| Formula | Space group | Case | Method | Result | expt. |
|---|---|---|---|---|---|
| Al2CaMg2 | I4/mmm, no. 139 | - | r2SCAN | heat of formation -0.12 eV atom⁻¹ | - |
| ordered Ga0.25Al0.75N | P3m1, no. 156 | 10 GPa | vdW-DF3-opt2 | calculated band gap 3.57 eV | Ga0.25Al0.75N (alloy, wurtzite, P63mc): band gap 5.25 eV (film, 300 K, deep-UV photoluminescence) |